DFT results

r2SCAN+U predicts that MnAgO$_{2}$ in Cmcm, #63 has a volume of 13 Å³ per atom.
When In (I4/mmm) is measured, the volume is 26.14 Å³/atom (diffraction). PBEsol predicts that hcp indium (relaxed from Cmcm) has a volume of 26 Å³ per atom.
PBEsol gives Au2NiRhO4 in R-3m (1 + 1 superlattice) a volume of 12 Å³ per atom.
r2SCAN gives Zr₂Pt₂AlBi in I4̄2d a volume of 21 Å³ per atom.
r2SCAN gives ScSrO in P4/nmm, #129 a volume of 27 Å³ per atom.
PET-MAD-S 1.6+D3(BJ) (machine-learned potential) predicts that HgMgSi$_{2}$P$_{4}$ in I$\bar{4}$, #82 has a volume of 21 Å³ per atom.
r2SCAN predicts that Ta$_{2}$Bi$_{2}$PbO$_{9}$ in Cmcm, #63 has a volume of 14 Å³ per atom.
Experimentally, C6H6N2O2 (P21/c) has a volume of 9.28 Å³/atom (296 K, diffraction). r2SCAN+rVV10 gives C$_{6}$H$_{6}$N$_{2}$O$_{2}$ in P2$_{1}$/c, #14 a volume of 9 Å³ per atom.
PBEsol predicts that ordered K$_{0.5}$Na$_{2.5}$As in Immm, #71 has a volume of 30 Å³ per atom.
Measurements on Sb2S3 (Pnma) find a volume of 24.25 Å³/atom (diffraction). r2SCAN+rVV10 predicts that stibnite antimony sulfide has a volume of 25 Å³ per atom.
HSE06 predicts that Nb$_{4}$CaLi$_{2}$O$_{8}$ in P$\bar{6}$2m, #189 has a volume of 11 Å³ per atom.
Experiment gives C8H8N2O2 (P-1) a volume of 8.59 Å³/atom (100 K, diffraction). r2SCAN+rVV10 gives C$_{8}$H$_{8}$N$_{2}$O$_{2}$ in P$\bar{1}$, #2 a volume of 8 Å³ per atom.
r2SCAN gives RhHf$_{3}$ in P4/mmm, #123 a volume of 20 Å³ per atom.
r2SCAN+D4 gives GeSb2O6 in P312 a volume of 12 Å³ per atom.
MACE-MPA-0 (machine-learned potential) predicts that ordered Sc$_{0.8}$Al$_{0.2}$N in I4/m, #87 has a volume of 11 Å³ per atom.
HSE06 gives Cu2MgSiTe4 in I-4 a volume of 28 Å³ per atom.